* ScTi8Cl18 (P2/m): r²SCAN+U+rVV10 (remark: the magnetic order is undecided) net moment 0.1 μB/atom
* δ-WC: r²SCAN resistivity times mean free path, ρλ (along c) 32.02 10⁻¹⁶ Ω m²
* LuRhSn (P-62m): r²SCAN+rVV10, from the Fermi surface mean plasma frequency 3.64 eV
* Ti3Co3Ge2Si (P-6): optB88-vdW energy of formation -0.6 eV/atom
* KCdAs (P-6m2): r²SCAN+rVV10 volume 30 Å³/atom
* ZrAgCuAl (P4mm): r²SCAN density of states within about 0.2 eV of the Fermi level 0.592 states/eV per atom, mean Fermi velocity 4.742 10⁵ m/s
* Ce2Fe15Ga2 (R-3m): PBE energy of formation 0.0 eV/atom
* PtPbBi (P213): r²SCAN density 13.04 g/cm³, energy above competing phases 57 meV/atom, cohesive energy 3.79 eV/atom, states at Fermi level 0.66 per eV per atom
* HoIn3 (Pm-3m): r²SCAN shear modulus 27 GPa, Young's modulus 71 GPa
* Y3SbTe6, sheet: HSE06 (remark: doubtful) ionization energy 6.4 eV
* Ac2CCl2 (R-3m): r²SCAN+rVV10 density-of-states mass of the electrons 2.10 mₑ, electron mass in the lightest direction 0.47 mₑ, electron mass in the heaviest direction 4.59 mₑ, electrons' distance to the next band at their edge 2.77 eV, density-of-states mass of the holes 6.57 mₑ, hole mass in the lightest direction 1.42 mₑ
* CsIO2F2 (Cmcm): r²SCAN+rVV10 net moment 0.0 μB/atom
* wurtzite GaN (P63mc), -3% uniaxial strain along [0001], other dimensions held: PET-OMAD-S (machine-learned potential) energy relative to the unstrained cell 12.13 meV/atom, uniaxial stress, positive in tension -11.55 GPa
* CuTaS3 (Pnma): HSE06 computed least direct gap 1.30 eV, density 5.60 g/cm³, energy above competing phases -2 meV/atom; vs observed: band gap = 1.24 eV (photoluminescence)
* TlAgLu2Se4 (R-3m): r²SCAN+rVV10 density 8.02 g/cm³, energy above competing phases 13 meV/atom
* cubic AgNbO3: r²SCAN net moment 0.0 μB/atom